Calculated properties

Within HSE06, wurtzite BP in P63mc is found to have an a-axis lattice thermal conductivity at room temperature (BTE, HSE06) of 504.44 W/m·K, a bb component of the lattice thermal conductivity tensor at room temperature (BTE with HSE06 force constants) of 504.44 W/m·K, a κ_L,c (300 K, BTE, HSE06) of 408.07 W/m·K, a mean free path above which phonons carry half of the heat at room temperature (Boltzmann transport, HSE06) of 721.9 nm, an isotopically pure mean κ_L at room temperature (HSE06, BTE) of 519.77 W/m·K and a relative weight of the four-phonon channel in the scattering of phonons that carry heat, from HSE06-based Boltzmann transport at room temperature of 2.0 %. In the lab, BP (F-43m) shows a thermal conductivity of 350 W/(m K) (300 K). In the lab, BP (zincblende, F-43m) shows a thermal conductivity of 4.6 W/(cm K).
Within HSE06, monoclinic Mg6SeS5 in C2/m is found to have an a-axis lattice thermal conductivity at room temperature (BTE, HSE06) of 6.02 W/m·K, a bb component of the lattice thermal conductivity tensor at room temperature (BTE with HSE06 force constants) of 5.67 W/m·K, a κ_L,c (300 K, BTE, HSE06) of 6.07 W/m·K, a mean free path above which phonons carry half of the heat at room temperature (Boltzmann transport, HSE06) of 38.1 nm, an isotopically pure mean κ_L at room temperature (HSE06, BTE) of 5.92 W/m·K and a relative weight of the four-phonon channel in the scattering of phonons that carry heat, from HSE06-based Boltzmann transport at room temperature of 10.0 %.
Within HSE06, BeZnSi2As4 in I-42m is found to have an a-axis lattice thermal conductivity at room temperature (BTE, HSE06) of 45.55 W/m·K, a bb component of the lattice thermal conductivity tensor at room temperature (BTE with HSE06 force constants) of 45.55 W/m·K, a κ_L,c (300 K, BTE, HSE06) of 36.56 W/m·K, a mean free path above which phonons carry half of the heat at room temperature (Boltzmann transport, HSE06) of 438.6 nm, an isotopically pure mean κ_L at room temperature (HSE06, BTE) of 44.89 W/m·K and a relative weight of the four-phonon channel in the scattering of phonons that carry heat, from HSE06-based Boltzmann transport at room temperature of 8.0 %.
orthorhombic Zn2GeO4 in Pnma was studied in HSE06, where its a-axis lattice thermal conductivity at room temperature (BTE, HSE06) equals 10.19 W/m·K, its bb component of the lattice thermal conductivity tensor at room temperature (BTE with HSE06 force constants) equals 13.36 W/m·K, its κ_L,c (300 K, BTE, HSE06) equals 14.59 W/m·K, its mean free path above which phonons carry half of the heat at room temperature (Boltzmann transport, HSE06) equals 108.3 nm, its isotopically pure mean κ_L at room temperature (HSE06, BTE) equals 13.08 W/m·K and its relative weight of the four-phonon channel in the scattering of phonons that carry heat, from HSE06-based Boltzmann transport at room temperature equals 8.7 %.
Within HSE06, rhombohedral Mo2O3 (molybdenum oxide) in R-3c (remark: without scattering by electrons) is found to have an a-axis lattice thermal conductivity at room temperature (BTE, HSE06) of 42.75 W/m·K, a bb component of the lattice thermal conductivity tensor at room temperature (BTE with HSE06 force constants) of 42.75 W/m·K, a κ_L,c (300 K, BTE, HSE06) of 59.30 W/m·K, an isotopically pure mean κ_L at room temperature (HSE06, BTE) of 54.70 W/m·K and a lattice thermal conductivity (LTC) along the highest-LTC direction, HSE06-BTE, 300 K of 59.30 W/m·K.
Within HSE06, rhombohedral TlHoTe2 (thallium holmium telluride) in R-3m is found to have an a-axis lattice thermal conductivity at room temperature (BTE, HSE06) of 0.90 W/m·K, a bb component of the lattice thermal conductivity tensor at room temperature (BTE with HSE06 force constants) of 0.90 W/m·K, a κ_L,c (300 K, BTE, HSE06) of 0.63 W/m·K, a mean free path above which phonons carry half of the heat at room temperature (Boltzmann transport, HSE06) of 8.6 nm, an isotopically pure mean κ_L at room temperature (HSE06, BTE) of 0.81 W/m·K and a relative weight of the four-phonon channel in the scattering of phonons that carry heat, from HSE06-based Boltzmann transport at room temperature of 21.9 %.
orthorhombic Sc2TiO5 (scandium titanium oxide) in Pnma was studied in HSE06, where its a-axis lattice thermal conductivity at room temperature (BTE, HSE06) equals 5.38 W/m·K, its bb component of the lattice thermal conductivity tensor at room temperature (BTE with HSE06 force constants) equals 7.29 W/m·K, its κ_L,c (300 K, BTE, HSE06) equals 6.18 W/m·K, its mean free path above which phonons carry half of the heat at room temperature (Boltzmann transport, HSE06) equals 17.8 nm, its isotopically pure mean κ_L at room temperature (HSE06, BTE) equals 6.33 W/m·K and its Γ_4ph/Γ_total of heat-carrying phonons (HSE06, 300 K) equals 5.1 %.
tetragonal AgIn5Se8 (silver indium selenide) in P-42m was studied in HSE06, where its a-axis lattice thermal conductivity at room temperature (BTE, HSE06) equals 3.09 W/m·K, its bb component of the lattice thermal conductivity tensor at room temperature (BTE with HSE06 force constants) equals 3.09 W/m·K, its κ_L,c (300 K, BTE, HSE06) equals 1.42 W/m·K, its mean free path above which phonons carry half of the heat at room temperature (Boltzmann transport, HSE06) equals 68.6 nm, its isotopically pure mean κ_L at room temperature (HSE06, BTE) equals 2.55 W/m·K and its relative weight of the four-phonon channel in the scattering of phonons that carry heat, from HSE06-based Boltzmann transport at room temperature equals 19.0 %.